Simulation summary

formula & symmetry & method & remark & energy of formation [eV per atom] & observed \\
\hline
monoclinic InCrF$_3$ & No. 12 & r2SCAN+U+rVV10 & - & -2.26 & - \\
tetragonal Fe$_4$Ni$_3$Pt$_3$Cu$_2$ & No. 139 & SevenNet-0 (machine-learned potential) & doubtful: it relaxed to a cell whose proportions differ from the given one's by over 8% & -0.07 & - \\
Sc6CP3 & P21/c & r2SCAN & - & -1.17 & - \\
monoclinic BaMoN$_3$ & No. 12 & r2SCAN & - & -0.71 & - \\
orthorhombic RbAg$_4$Br$_7$ & No. 71 & r2SCAN+rVV10 & - & -0.66 & - \\
monoclinic Al$_2$AmBr$_8$ & No. 13 & r2SCAN+rVV10 & - & -1.50 & - \\
MgZrPd4Zn2 & P4/mmm & r2SCAN & - & -0.66 & - \\
tetragonal LaYScZn & No. 99 & r2SCAN & - & -0.16 & - \\
MgSn2Se4 & C2 & r2SCAN+rVV10 & - & -0.62 & - \\
Na2ScCl5 & P4/mmm & LDA & doubtful: it includes the strain energy of another functional's geometry & -1.97 & - \\
marcasite-type iron diselenide & - & revPBE & - & -0.25 & formation enthalpy = -108.7 kJ/mol (powder, 298.15 K, assessed thermochemical data) \\
monoclinic CsKSc$_2$Te$_4$ & No. 12 & PET-OMat-S (machine-learned potential) & - & -1.24 & - \\